At the r2SCAN+U level, Li4MgMnO6 (C2) shows an on-site magnetic moment m_Mn of 2.51 μB.

According to r²SCAN, amorphous Sn56Zn32Si12 oxide (remark: a learned potential made the glass) has a low-frequency dielectric constant of 13.626.

At the r2SCAN+SOC level, Ba2TaO3N (Cmcm) shows a Seebeck coefficient α at 900 K without doping of -260 uV/K.

According to BEEF-vdW, V3Co4Zn (R-3m) has a total magnetic moment per atom of 0.63 μB/atom.

According to r²SCAN, MgPtF6 (Fm-3m) has a bulk modulus B0 of 84 GPa.

At the r2SCAN shifted to the HSE06 gap level, BaCa2MoO6 (R-3) shows a long-wavelength refractive index of 1.98, an electronic dielectric constant of 3.93, a refractive index n (λ = 589 nm) of 2.06, an optical birefringence (λ → ∞) of 0.051, a Δn(589 nm) of 0.058 and a V-number of 18.

At the HSE level, KTl5In6Se12 (P4/nbm) shows a bandgap calculated with spin–orbit coupling (SOC) of 1.08 eV.

According to r2SCAN+rVV10, C7H8Br2 (P-1) has an electron effective mass for density of states calculations of 4.8 m₀, a CB effective density of states at room temperature of 2.6e+20 cm⁻³, an energy difference between the first and second conduction bands of 0.00 eV, an effective mass of holes of 2.8 m₀, a hole DOS effective mass of 3.1 m₀ and a Nv at room temperature of 1.4e+20 cm⁻³.

At the r²SCAN level, recoil-free γ-ray resonance absorption by iridium-193 in Sc2NiIrGa4 (Amm2) shows an isomeric shift of iridium referred to Ir metal of 0.54 mm/s.

According to r²SCAN, ZrTi2Ni2Pd2As4 (Pm) has a second-order elastic constant C44 of 69.8 GPa, a second-order elastic constant C55 of 50.6 GPa, a second-order elastic constant C66 of 69.5 GPa, a second-order elastic constant C15 of 1.7 GPa, a second-order elastic constant C25 of 2.7 GPa and a second-order elastic constant C35 of 2.9 GPa.

At the r²SCAN level, Ba2IrAu3Sn4 (P-4m2) shows an enthalpy of formation of -0.56 eV/atom.

At the r²SCAN level, VIr3Al2 (P4/mmm) shows an electronic density of states N(EF) with SO coupling of 0.29 per eV per atom and an E_coh (SOC) of 6.02 eV/atom.

At the r2SCAN+U level, beta-Co2As2O7 (C2/m) shows a total magnetic moment per atom of 0.00 μB/atom.

According to PBE0, lacunar spinel GaMo4S8 (F-43m) has a total magnetic moment per atom of 0.08 μB/atom.

According to GW (G0W0 from PBEsol), L10 TiRh (-1% biaxial strain in the (001) plane) has a N(E) within ~0.2 eV of EF of 1.028 states/eV per atom and a mean Fermi velocity ⟨vF⟩ of 3.813 10⁵ m/s.

According to GGA-PBEsol, Ag2SbGaTe4 (Aem2) has a volume of 32.9 Å^3/atom.

At the HSE06+SOC level, the In0.0625Al0.5625Ga0.375As/In0.4375Al0.25Ga0.3125P heterojunction (substrate: GaAs(001)) shows a ΔEv (In0.0625Al0.5625Ga0.375As relative to In0.4375Al0.25Ga0.3125P) of 0.345 eV, a computed Eg(In0.0625Al0.5625Ga0.375As) of 1.915 eV and a computed Eg(In0.4375Al0.25Ga0.3125P) of 2.169 eV.

According to r2SCAN+U, by a search for non-collinear orders, Cu5V2O10 (P-3m1) has a total magnetization from a noncollinear calculation of 0.00 μB per formula unit.

At the r²SCAN level, Ta2PdPt9 (P4/mmm) shows a Ta 5d PDOS at EF (states/eV/Ta atom) of 0.32, a Pd 4d PDOS at EF (states/eV/Pd atom) of 0.87 and a Pt 5d PDOS at EF (states/eV/Pt atom) of 0.51.

According to r²SCAN, TiSn4O10 (P-421m) (temperature: 300) has a κL along c at room temperature (r2SCAN-BTE) of 4.64 W/mK.

At the GAM level, Fr2Se (Fm-3m) shows a conduction-band effective mass of 0.24 m₀.

According to r²SCAN, barium tellurite (R3c) has a total magnetic moment per atom of 0.00 μB/atom.

According to r2SCAN+rVV10 with HSE06 band edges, the C_Bi defect in Sr3BiN (Pm-3m) (in the growth that favours it most) has a ΔHf (EF = E_VBM + Eg/2) of 3.77 eV.

At the r2SCAN+rVV10 level, Cs3CdBr5 (I4/mcm) (remark: without LO-TO splitting) shows a top zone-centre optical mode of 195 cm⁻¹.

At the r²SCAN level, SrAl2(P2O7)2 (P-1) shows an electron Fröhlich coupling constant of 3.75, an Eb (electron polaron) of 214 meV, a polaronic electron mass of 1.5 m₀, a Fröhlich polaron coupling constant for holes of 11.6 and an average LO phonon energy of 54 meV.

According to r2SCAN+SOC, MnNi2Pd9 (P4/mmm) has an orbital magnetic moment of nickel with spins along c of 0.091 μB and an orbital contribution to the Ni magnetic moment with spins oriented along the a axis of 0.095 μB.

According to r²SCAN, La2CuIn2 (C2/m) has an enthalpy of formation of -0.49 eV/atom.

At the r²SCAN level, Cu6MgO8 (Fm-3m) shows a shear modulus of 40 GPa and a modulus of elasticity of 109 GPa.

At the r2SCAN shifted to the HSE06 gap+SOC level, RaTl2Po2 (R-3m) shows a computed absorption onset relative to the band gap of 0.11 eV, a threshold energy for direct absorption of 10 per micrometer of 1.51 eV, a direct-transition absorption coefficient α(589 nm) of 36 per μm and an ideal solar cell efficiency for a 0.5 μm thick absorber with direct absorption only of 29.4 %.

At the r²SCAN level, TaNb14Pt (Cmmm) shows a volume of 17.7 Å^3/atom.

When SnO2 (P42/mnm) is measured, the volume is 11.91 Å³/atom (diffraction). According to PBEsol+D3(BJ), fluorite-type tin dioxide has a volume of 10.7 Å^3/atom.

According to r²SCAN, W2RhPt2 (C2/m) has a Fermi-level density of states of 0.70 per eV per atom.